The ionization energy is 547 kJ/mol for europium, 593 kJ/mol for gadolinium, 566 kJ/mol for terbium, 573 kJ/mol for dysprosium, 581 kJ/mol for holmium and 589 kJ/mol for erbium.